Simulation summary

r²SCAN run on monoclinic AuV3O9 (space group C2/c, #15) finished: electron DOS effective mass = 1.8 m_0, electron effective density of states (Nc) at 300 K = 6e+19 per cm³, ΔE to next CB = 0.36 eV, effective mass of a hole (m*_h) = 2.2 m_0, hole density-of-states effective mass = 8.0 m_0, 300 K effective density of valence-band states N_V = 5.7e+20 per cm³
r2SCAN+U run on tetragonal CuMgNiF6 (space group P42nm, #102) finished: energy above the ground-state hull = 16 meV per atom, ρ = 4.35 g/cc
r²SCAN run on hexagonal TiPdSn (space group P63/mmc, #194) finished: volume per atom = 18 Å^3/atom
r2SCAN+rVV10 run on orthorhombic PrYbSe3 (space group Cmcm, #63), at 300 K finished: median mean free path of heat carriers = 13 nm, κ-weighted median phonon speed = 1.6 km/s, thermal-conductivity-weighted median phonon lifetime = 8.3 ps
r²SCAN run on orthorhombic Ba2Ag2Au (space group Amm2, #38) finished: small-sphere absorption in water over the 400–700 nm range = 36 μm²/μm³, small-sphere absorption in water over the 700–1350 nm range = 7.6 μm²/μm³
r²SCAN run on tetragonal Sr3Au2 (space group P4/mbm, #127) finished: unscreened plasma energy of the conduction electrons = 2.60 eV, lowest principal unscreened plasma frequency = 2.51 eV, plasmonic FOM (−Re ε/Im ε) at 633 nm = 1.2, solar-weighted absorptance of an optically thick sample = 36 %, T_lum (film thickness 10 nm) = 50 %
r2SCANh run on triclinic TlLa16Ir15O48 (space group P-1, #2) finished: volume per atom = 13 Å^3/atom
PET-MAD corrected by r2SCAN, by classical dynamics run on monoclinic NaCu5S3 (space group C2/c, #15) finished: Cu diffusion activation energy E_a (pristine crystal, MD with a DFT-corrected MLIP) = 0.19 eV, log Cu tracer diffusivity (or upper bound) in the defect-free crystal at 600 K = -5.26 log₁₀ of cm²/s
r²SCAN run on monoclinic Li4RhIn (space group P21/m, #11) finished: volume per atom = 15 Å^3/atom
r2SCAN+SOC run on orthorhombic La2CoSi (space group Amm2, #38) finished: magnetocrystalline anisotropy constant = 0.39 MJ/m³, magnetocrystalline anisotropy (MCA) = 0.24 meV per magnetic atom
r2SCAN+rVV10 shifted to the HSE06 gap run on monoclinic Sr2HfS4 (space group P21/m, #11) finished: photon energy at which the direct absorption coefficient reaches 1 μm⁻¹ = 3.77 eV, theoretical offset of the absorption onset above the band gap = 0.40 eV, photon energy at which the direct absorption coefficient reaches 10 μm⁻¹ = 4.19 eV, optical absorption coefficient for vertical transitions at a wavelength of 589 nm = 0.00 per μm, ideal solar cell efficiency for a 0.5 μm thick absorber with direct absorption only = 0.4 %
a hybrid's calculation of manganese's light (HSE06 ΔSCF on r2SCAN+U's structure, scaled to measurement) run on monoclinic Tl2Mg3Cl8 (space group C2/m, #12) finished: Mn²⁺ emission energy = 1.982 eV
r2SCAN+U run on 4H-BaMnO3, at 300 K finished: grain-interior phonon thermal conductivity parallel to a at 100 nm grain size = 4.1 W/m·K, κ_L ∥ b (within one 100 nm grain) = 4.1 W/m·K, lattice thermal conductivity κ_L of an individual 100 nm crystallite along the c axis = 5.1 W/m·K
r2SCAN+rVV10 shifted to the HSE06 gap run on C20H13NO2 (space group P21) finished: refractive index n (λ → ∞) = 1.92, ε_inf = 3.67, refractive index n (λ = 589 nm) = 2.09, Δn(λ → ∞) = 0.489, optical anisotropy Δn (589 nm) = 0.693, Abbe number = 4.2
r²SCAN run on CaRuZn (space group Imma) finished: ħω_p = 4.18 eV, Fermi-surface rms average of v_F = 4.78 ×10⁵ m/s, resistivity–mean free path product (ρλ) = 14.0 ×10⁻¹⁶ Ω m², ħω_p,min = 3.50 eV, max. plasma freq. = 5.28 eV, ρ × λ (best axis) = 8.77 ×10⁻¹⁶ Ω m²
r²SCAN run on orthorhombic RhIrPt2 (space group F222, #22) finished: transverse sound velocity v_t of the polycrystalline aggregate = 2.600 km/s, elastic Debye temperature θ_D = 354.3 K
r²SCAN run on orthorhombic CdP2 (space group Pna21, #33) finished: Fröhlich coupling constant α for electrons = 0.356, e⁻ polaron binding energy = 8.7 meV, effective mass of the electron polaron = 0.54 m_0, hole polaron coupling constant (Froehlich alpha) = 0.384, binding energy E_pol of a hole polaron = 9.3 meV, hole polaron effective mass = 0.63 m_0
r²SCAN run on triclinic Mg3(PO4)2 (space group P-1, #2) finished: volume per atom = 11 Å^3/atom [experimental value: Mg3(PO4)2 (P21/c): volume 10.99 Å³/atom (diffraction)]
HSE run on SrBiO3 (space group R3) finished: theoretical direct band gap = 2.97 eV, theoretical energy gap including spin-orbit interaction = 2.91 eV, theoretical spin-orbit-corrected direct band-gap energy = 2.96 eV
r²SCAN run on triclinic TiNbSbO6 (space group P-1, #2) finished: separation between the self-trapped electron level and the bottom of the conduction band = 0.72 eV, electron self-trapping energy = 0.28 eV, small electron polaron binding energy on a metal or metalloid site = 0.28 eV
r²SCAN run on orthorhombic La3Mg4Rh4 (space group Immm, #71) finished: average Bader charge of La = 1.32 e, average Bader charge of Mg = 1.42 e, average Bader charge of Rh = -2.41 e
r²SCAN run on hexagonal DyCuSi (space group P63/mmc, #194) finished: small-sphere absorption in water over the 400–700 nm range = 23 μm²/μm³, small-sphere absorption in water over the 700–1350 nm range = 4.5 μm²/μm³
r²SCAN run on Li3NbO4 (space group I-43m), (110) surface, ending in Li2O2 over Li2Nb, from the bulk band edges finished: surface ionisation energy = 6.5 eV
r²SCAN run on triclinic C12H28N2O4Pd (space group P-1, #2) finished: r2SCAN E_g w/o SOC = 3.21 eV